DFT results

formula, symmetry, theory, volume [Å³/atom], experiment
CoIrIn4, "I422, #97", mBEEF, 20.0, -
Sc2Se3, "Fddd, #70", PET-OMAD-S (machine-learned potential), 23.2, -
Rh4CoNiZn6, "I4/mmm, #139", MACE-MPA-0 (machine-learned potential), 13.3, -
FeScIn2O6, "R3, #146", r2SCAN+U, 11.8, -
VFePd6, "P4/mmm, #123", r2SCAN meta-GGA, 14.4, -
Zr3Si, "Pm-3m, #221", r2SCAN meta-GGA, 19.9, -
Sc4Nb4BiAs3, "Amm2, #38", DFT (PBEsol), 18.9, -
Sc3As2Se, "Immm, #71", r2SCAN+rVV10, 20.2, -
monoclinic CrS, -, HSE06 hybrid DFT, 17.4, CrS (P63/mmc): volume 14.81 Å³/atom (diffraction)
B2 ScIr, Pm-3m, r2SCAN meta-GGA, 16.6, volume 16.48 Å³/atom (diffraction)
SbPSe4, P-1, r2SCAN+D3(BJ), 27.9, -
Ti3Te, "Cmcm, #63", r2SCAN+SOC, 18.5, -